[r2SCAN] Cd-Al compound Cd₇Al₃ (space group C2/m): volume = 20.5 Å³/atom
[r2SCAN+rVV10] barium strontium zinc phosphide (BaSrZnP₂) (space group Cmc2₁), at a temperature of 600 K: lattice thermal conductivity (a) = 1.2 W/(m K), lattice thermal conductivity (b) = 0.61 W/(m K), lattice thermal conductivity (c) = 0.78 W/(m K)
[r2SCAN] strontium iridium palladium germanide (Sr₂IrPd₃Ge₄) (space group P4̄m2): states at the Fermi level per eV per atom of its element (Sr 4d) = 0.36, states at the Fermi level per eV per atom of its element (Ir 5d) = 0.76, states at the Fermi level per eV per atom of its element (Pd 4d) = 0.28, states at the Fermi level per eV per atom of its element (Ge 4s) = 0.042, states at the Fermi level per eV per atom of its element (Ge 4p) = 0.42
[r2SCAN with spin–orbit coupling] nickel manganese tantalum oxide (NiMnTaO₆) (space group P4₂nm): magnetic anisotropy constant = -0.29 MJ/m³, magnetic anisotropy energy = -0.083 meV per magnetic atom, spin magnetisation = 0.51 T
[r2SCAN+rVV10] Cu₂HgGeSe₃S (space group Cm): density = 6.31 g/cm³, energy above competing phases = 11 meV/atom, cohesive energy = 3.34 eV/atom
[PBEsol] niobium vanadium bromide (NbVBr₆) (space group Fm3̄m): volume = 32.7 Å³/atom
[PBEsol] cadmium beryllium selenide (Cd₃BeSe₄) (space group R3m): theoretical smallest direct gap = 0.783 eV
[r2SCAN] magnesium iridium germanide (Mg₂Ir₃Ge₂) (space group R3̄m): colour CIELAB (L*) = 77, colour CIELAB (a*) = -2, colour CIELAB (b*) = 0.00, colour CIELAB (C*) = 2
[r2SCAN] Hf4AuC2 (space group Cmcm): interband ε2 (0.5 eV) = 44, interband ε2 (0.75 eV) = 34, interband ε2 (1 eV) = 26, interband ε2 (1.25 eV) = 23, interband ε2 (1.5 eV) = 21, interband ε2 (2 eV) = 11
[r2SCAN] Ca-Mg-In compound CaMg₄In₁₅ (space group P4/mmm): field gradient Vzz (Ca) = 0.47 ×10²¹ V/m², field gradient's asymmetry (Ca) = 0.00, quadrupole coupling size (Ca) = 0.461 MHz, highest NQR line (Ca) = 0.099 MHz
[PBEsol] iron nitride (Fe₃N₂) (space group R3̄c): theoretical band gap = 0.00 eV
[r2SCAN] niobium copper boride (Nb₅CuB₃) (space group P1̄): formation energy = -0.55 eV/atom
[r2SCAN+rVV10] La₂GeAs (space group Cmcm): resistivity times mean free path along worst axis = 57.8 ×10⁻¹⁶ Ω m²
[r2SCAN] calcium copper antimonide (CaCu₈Sb₄) (space group I4/m): plasma frequency = 3.71 eV, rms Fermi velocity = 5.74 ×10⁵ m/s, resistivity times mean free path = 21.8 ×10⁻¹⁶ Ω m², lowest plasma frequency = 2.86 eV, highest plasma frequency = 4.99 eV, resistivity times mean free path along best axis = 13.1 ×10⁻¹⁶ Ω m²
[r2SCAN+U] strontium vanadium oxide (SrVO₃) (space group P2₁/m): shear modulus = 42.0 GPa, Young's modulus = 108 GPa, Poisson ratio = 0.29, density = 4.09 g/cm³, hydrostatic bulk modulus = 77.9 GPa, universal anisotropy index = 1.5 [expt.: SrVO3 (Pm-3m): shear modulus 90 GPa, Young's modulus 224 GPa]
[r2SCAN] Sc-Ni-Rh compound Sc₄NiRh₂ (space group R3̄m): unscreened plasma energy of free electrons = 4.09 eV, lowest plasmon = 11.08 eV, plasmonic quality −ε1/ε2 at 633 nm = 0.39, sunlight absorbed by an opaque piece = 45 %, daylight through a 10 nm film = 39 %, width of hyperbolic range = 0.00 eV
[r2SCAN] iron gallium silicide (Fe₁₄GaSi) (space group P4/mmm): log moment slope with log volume = 0.60, hydrostatic bulk modulus = 164 GPa
[LDA] magnesium indium hafnium oxide (MgIn₂HfO₆) (space group R3) (remark: doubtful): hole mass (harmonic mean over directions) = 2.540 m_e
[r2SCAN+rVV10] copper nickel sulfide (Cu₂Ni₃S₄) (space group R3m): density = 5.56 g/cm³, energy above competing phases = 81 meV/atom, cohesive energy = 4.25 eV/atom, states at Fermi level = 0.18 per eV per atom
[r2SCAN] potassium tetratungstate (space group P3̄): magnetic moment = 0.00 μB/atom
[r2SCAN] Hf6NbAl5 (space group Cmmm): permittivity at 633 nm (ε1) = -0.16, permittivity at 633 nm (ε2) = 25
[r2SCAN] Mg-Ti-Pt compound MgTiPt₂ (space group P4/mmm): elastic constant (C11) = 296 GPa, elastic constant (C12) = 75.2 GPa, elastic constant (C13) = 117 GPa, elastic constant (C33) = 244 GPa, elastic constant (C44) = 99.2 GPa, elastic constant (C66) = 61.3 GPa
[r2SCAN+rVV10] potassium europium magnesium antimonide (K₂EuMgSb₂) (space group Pmc2₁): hole mass (along c) = 2.4 m_e, hole mass (along a) = 4.1 m_e
[r2SCAN] calcium zinc arsenide (CaZn₂As₂) (space group P3̄m1): field gradient Vzz (Ca) = -0.032 ×10²¹ V/m², field gradient's asymmetry (Ca) = 0.00, quadrupole coupling size (Ca) = 0.032 MHz, highest NQR line (Ca) = 0.007 MHz, field gradient Vzz (Zn) = 0.99 ×10²¹ V/m², field gradient's asymmetry (Zn) = 0.00